formula; space group; system; experimental value; theory; remark; result
L12 Cu3Au; Pm-3m; -; standard entropy 37.15 J/(mol K) for Cu0.75Au0.25 (S(298.15 K) - S(0) from isothermal calorimetry); r2SCAN; -; "S_vib(50 K) 16.4 J/(mol K); S_vib(100 K) 52.8 J/(mol K); S_vib(200 K) 110.0 J/(mol K); S_vib(298 K) 147.2 J/(mol K); S_vib(600 K) 215.2 J/(mol K); S_vib(1000 K) 266.0 J/(mol K)"
Y2RuZn6; P-3m1; -; -; r2SCAN; -; "energy above hull (E_hull) 29 meV/atom; energy of cohesion 2.95 eV per atom; DOS(EF) 0.54 per eV per atom; unenhanced Sommerfeld coefficient γ 11.34 mJ/(mol K²); density 7.12 g/cc"
Ca2Au7Ga; P-4m2; -; -; r2SCAN; -; "energy above hull (E_hull) 75 meV/atom; energy of cohesion 3.59 eV per atom; DOS(EF) 0.28 per eV per atom; unenhanced Sommerfeld coefficient γ 6.6 mJ/(mol K²); density 12.11 g/cc; formation energy per atom including spin-orbit coupling -0.498 eV per atom"
Na5Nd4Ge4O16F; I-4; -; -; r²SCAN, quasi-harmonic to first order, at constant pressure, with the electrons' part, if any; -; r2SCAN isobaric heat capacity at room temperature 612 J/(mol K)
VW4Al; C2/m; -; -; r2SCAN; -; "energy above hull (E_hull) 43 meV/atom; energy of cohesion 6.77 eV per atom; DOS(EF) 0.42 per eV per atom; unenhanced Sommerfeld coefficient γ 6.00 mJ/(mol K²); density 14.71 g/cc; formation energy per atom including spin-orbit coupling -0.070 eV per atom"
A15 Ti3Pd; -; -; -; r2SCAN; -; "lowest zone-centre optic mode frequency (negative when imaginary) 136.2 cm^-1; orientation-averaged linear thermal expansion coefficient αL(300 K) 9.618 ×10⁻⁶ K⁻¹; Grüneisen parameter at room temperature 1.690; heat capacity at constant pressure (300 K) 98.36 J/(mol K); S(298.15 K) 128.76 J/(mol K)"
Zr2N2S; P63/mmc; -; -; r2SCAN; -; "molar heat capacity at constant volume at 50 K 10.5 J/(mol K); molar heat capacity at constant volume at 100 K 38.5 J/(mol K); molar heat capacity at constant volume at 200 K 77.0 J/(mol K); molar heat capacity at constant volume at 298 K 96.5 J/(mol K); molar heat capacity at constant volume at 600 K 116.0 J/(mol K); molar heat capacity at constant volume at 1000 K 121.5 J/(mol K)"
Ti9Ru15Ge8; F-43m; -; -; r²SCAN, harmonic, at constant volume; -; harmonic heat capacity CV at 298 K (r2SCAN) 733 J/(mol K)
CaNiIn2; Cmcm; -; -; PBEsol+DMFT; -; γ 5.176 mJ/(mol K²)
CoAu3; Pm-3m; constrained to the CoPt3 lattice; -; PBEsol+DMFT; -; γ 29.152 mJ/(mol K²)
MgScCu2; Fm-3m; -; -; PET-OMAD-S (machine-learned potential); -; "lowest zone-centre optic mode frequency (negative when imaginary) 100.9 cm^-1; orientation-averaged linear thermal expansion coefficient αL(300 K) 16.73 ×10⁻⁶ K⁻¹; Grüneisen parameter at room temperature 1.670; heat capacity at constant pressure (300 K) 96.00 J/(mol K); S(298.15 K) 134.88 J/(mol K)"
Ca3Co4Ga4; I-43m; -; -; r2SCAN; -; "energy above hull (E_hull) 72 meV/atom; energy of cohesion 3.61 eV per atom; DOS(EF) 0.28 per eV per atom; unenhanced Sommerfeld coefficient γ 7.4 mJ/(mol K²); density 5.25 g/cc"
CaNi4GeP2; P4/mmm; -; -; PBEsol+DMFT; -; γ 11.848 mJ/(mol K²)
Sc3PtGa3; C2/m; -; -; r2SCAN; -; "energy above hull (E_hull) 25 meV/atom; energy of cohesion 4.63 eV per atom; DOS(EF) 0.48 per eV per atom; unenhanced Sommerfeld coefficient γ 7.98 mJ/(mol K²); density 6.74 g/cc; formation energy per atom including spin-orbit coupling -0.869 eV per atom"
La6IrTe5; C2/m; -; -; r²SCAN+rVV10; -; "energy above hull (E_hull) 0.0 meV/atom; energy of cohesion 5.48 eV per atom; DOS(EF) 0.58 per eV per atom; unenhanced Sommerfeld coefficient γ 16.4 mJ/(mol K²); density 6.93 g/cc; formation energy per atom including spin-orbit coupling -1.682 eV per atom"
Be4ThN4; Cmmm; -; -; r²SCAN, harmonic, at constant volume; -; harmonic heat capacity CV at 298 K (r2SCAN) 126.0 J/(mol K)
Cu4CoAl5; P4/mmm; -; -; PBEsol+DMFT; -; γ 10.63 mJ/(mol K²)
V4Ga2CN; P-3m1; -; -; r2SCAN; -; "energy above hull (E_hull) 5 meV/atom; energy of cohesion 5.32 eV per atom; DOS(EF) 0.56 per eV per atom; unenhanced Sommerfeld coefficient γ 10.48 mJ/(mol K²); density 6.59 g/cc"
Zr3Co; Pnma; -; Zr3Co (PuBr3 (BRe3) type, Cmcm): density 7.07 g/cm³; r2SCAN; -; "energy above hull (E_hull) 41 meV/atom; energy of cohesion 5.57 eV per atom; DOS(EF) 1.21 per eV per atom; unenhanced Sommerfeld coefficient γ 11.36 mJ/(mol K²); density 6.86 g/cc"
Hf5GaSb3; P6_3/mcm; -; -; r2SCAN; -; "S_vib(50 K) 41.4 J/(mol K); S_vib(100 K) 129.6 J/(mol K); S_vib(200 K) 261.0 J/(mol K); S_vib(298 K) 345.6 J/(mol K); S_vib(600 K) 498.6 J/(mol K); S_vib(1000 K) 612.9 J/(mol K)"
Tl2Nb3Br9; C2/m; -; -; r²SCAN+rVV10; -; "S_vib(50 K) 118 J/(mol K); S_vib(100 K) 263 J/(mol K); S_vib(200 K) 466 J/(mol K); S_vib(298 K) 598 J/(mol K); S_vib(600 K) 836 J/(mol K); S_vib(1000 K) 1014 J/(mol K)"
amorphous Hf71Al29 oxynitride with 49% N; -; -; -; r²SCAN+rVV10; a learned potential made the glass; "vibrational entropy at 300 K 2.25 k_B per atom; zero-point vibrational energy 74.0 meV/atom"
huntite-type thulium aluminum borate (TmAl3(BO3)4); -; -; -; r2SCAN; -; "molar heat capacity at constant volume at 50 K 22 J/(mol K); molar heat capacity at constant volume at 100 K 80 J/(mol K); molar heat capacity at constant volume at 200 K 204 J/(mol K); molar heat capacity at constant volume at 298 K 290 J/(mol K); molar heat capacity at constant volume at 600 K 412 J/(mol K); molar heat capacity at constant volume at 1000 K 462 J/(mol K)"
TlSiP; R3m; -; -; r2SCAN; -; S(298.15 K) 94.05 J/(mol K)